Computed values

r2SCAN run on ZnSn2F6 in P21/c, at 300 K finished: wavenumber below which modes carry 50% of the heat in a polycrystal with 100 nm grains = 30 cm⁻¹, wavenumber below which modes carry 90% of the heat in a polycrystal with 100 nm grains = 171 cm⁻¹
HSE06 run on Ti-Co-Ir-Al compound TiCoIrAl in Pmmm, no. 47, on the lattice of TiCoNiAl finished: N(E) within ~0.2 eV of E_F = 0.191 states/eV per atom, spin polarization near the Fermi level = 84.88 %, largest local spin magnetic moment μ_spin = 1.467 μ_B
r²SCAN+rVV10 run on CuAlS2(110) [I-42d]/C(110) [Fd-3m] junction finished: minimum interfacial distance = 1.86 Å
r²SCAN+rVV10 with HSE06 band edges run on InSb(110) [F-43m]/P(010) [Cmce] finished: hole barrier from the film into the substrate = -0.125 eV, electron barrier from the substrate into the film = -0.429 eV
r²SCAN+rVV10 run on Ca-In-Bi compound Ca2InBi4 in I4/mmm, no. 139 finished: formation energy = -0.5 eV/atom
HSE06 run on CoTi2S4 (cobalt titanium sulfide) in C2/m, no. 12, (001) surface plane, 15.3 Å film finished: WF = 5.1 eV
r2SCAN run on half-Heusler NbRuSb in F-43m, no. 216 finished: splitting of the top two valence bands = 0.00 eV
r2SCAN run on Ba-Rh-Ga compound BaRh3Ga2 in P6/mmm, no. 191 finished: volume per atom = 18 A^3/atom
WC run on Ti5Si in R32 finished: N(E) within ~0.2 eV of E_F = 0.946 states/eV per atom
HSE06 run on Nb2VTe4 (niobium vanadium telluride) in C2/m, no. 12 finished: calculated energy gap = 0.0 eV
r²SCAN and r²SCAN+rVV10 run on InTe (indium telluride) in P-6m2, no. 187 finished: highest polar longitudinal optical phonon frequency = 167 cm⁻¹
r²SCAN+rVV10 run on Ta3WS8 (tantalum tungsten sulfide) in Imm2, no. 44 finished: NN W–S separation = 2.42 Å, NN Ta–S separation = 2.45 Å
r²SCAN+rVV10 run on RbMgCl3 in P63/mmc finished: formation energy relative to the convex hull = 0.0 meV/atom, cohesive energy per atom = 3.62 eV/atom, ρ_calc = 2.84 g cm⁻³ [expt.: RbMgCl3 (6H, P63/mmc): density = 2.77 g/cm³ (single crystal)]
HSE06 run on Cl2 Cs1 F4 Ta1 in P4_2/mcm, no. 132 finished: calculated energy gap = 5.8 eV
r²SCAN+rVV10 run on Rb2KCu3P2 (rubidium potassium copper phosphide) in R-3m, no. 166 finished: total magnetic moment per atom = 0.0 μ_B/atom
HSE06 run on SrIn2Si2O8 in P21/c finished: calculated E_g (direct) = 4.41 eV, calculated E_g^SOC = 4.41 eV
RS-DDH run on zinc blende GaN finished: calculated minimum direct band gap = 3.071 eV [expt.: band gap = 3.28 eV]
PBEsol+SOC run on CaAu2 in Imma finished: high-energy cut-off of the phonon spectrum = 26 meV
r2SCAN run on Ru-Rh-Pt compound Ru3Rh3Pt in P6_3/m, no. 176 finished: plasma frequency ω_p = 4.28 eV, √⟨v_F²⟩ = 2.80 ×10⁵ m/s, resistivity–mean free path product (ρλ) = 8.34 ×10⁻¹⁶ Ω m², minimum plasma frequency = 3.21 eV, maximum plasma frequency = 5.85 eV, resistivity × MFP along the best axis = 4.53 ×10⁻¹⁶ Ω m²
r2SCAN run on Hf-Ni-Ir compound Hf3Ni2Ir in Cmmm, no. 65 finished: electronic density of states at the Fermi level N(E_F) = 0.63 per eV per atom
r²SCAN+rVV10 run on C13H14Br2 in P-1, no. 2 finished: elastic constant C24 = -2.0 GPa, elastic constant C25 = -0.7 GPa, elastic constant C26 = 3.1 GPa, elastic constant C34 = 0.6 GPa, elastic constant C35 = -1.9 GPa, elastic constant C36 = -0.4 GPa
HSE06 run on Ra2NiNpO6 (radium nickel neptunium oxide) in Fm-3m, no. 225 finished: calculated E_g (direct) = 3.42 eV
HSE06 run on InAlS3 in Cmc21 finished: calculated E_g (direct) = 3.10 eV, calculated E_g^SOC = 3.01 eV
r2SCAN run on Zr5AuBi3 in P63/mcm finished: PDOS(E_F) of zirconium 4d orbitals per eV per atom of Zr = 0.57, PDOS(E_F) of gold 5d orbitals per eV per atom of Au = 0.098, PDOS(E_F) of bismuth 6s orbitals per eV per atom of Bi = 0.011, PDOS(E_F) of bismuth 6p orbitals per eV per atom of Bi = 0.071
r2SCAN run on Zr-In-Al compound Zr5In4Al in P4/mmm, no. 123 finished: interband part of Im ε(ω) at a photon energy of 3 eV = 16, interband part of Im ε(ω) at a photon energy of 5 eV = 12
r²SCAN+rVV10 run on Pbca PdS2(001) on I-42d MgGeP2(100) finished: work of interfacial separation = 0.537 J/m2, minimum interfacial distance = 2.11 Å, dipole potential step across the interface = 0.209 eV
r²SCAN+rVV10 shifted to the HSE06 gap run on Tl3In2Br5 (thallium indium bromide) in C2/m, no. 12 finished: long-wavelength refractive index = 2.31, ε_inf = 5.32, index of refraction n for 589 nm light = 2.59, birefringence Δn at long wavelengths = 0.004, optical birefringence at 589 nm = 0.018, direct absorption onset at α = 1 μm⁻¹ = 2.15 eV
r2SCAN run on YCuO3 (yttrium copper oxide) in Pnma, no. 62 (remark: without LO-TO splitting) finished: highest Γ-point phonon frequency = 638 cm⁻¹
r²SCAN+rVV10 run on In1 Se3 Si1 in P-31m, no. 162 finished: calculated energy band gap of an isolated layer = 1.95 eV, calculated lowest single-layer direct bandgap = 2.11 eV
r2SCAN run on Mn4Co8Ga3Ge in R-3m finished: electronic density of states at the Fermi level N(E_F) = 0.53 per eV per atom
r2SCAN run on B2 Ba3 N4 in P2_12_12_1, no. 19 (remark: signs depend on the cell's orientation) finished: r52 (electronic contribution) = -0.01 pm/V, r63 (electronic contribution) = -0.01 pm/V, r41 (electronic contribution) = -0.01 pm/V
r2SCAN run on Be2SnPbAs4 (beryllium tin lead arsenide) in I-4, no. 82, at 2 GPa finished: volume per atom = 22 A^3/atom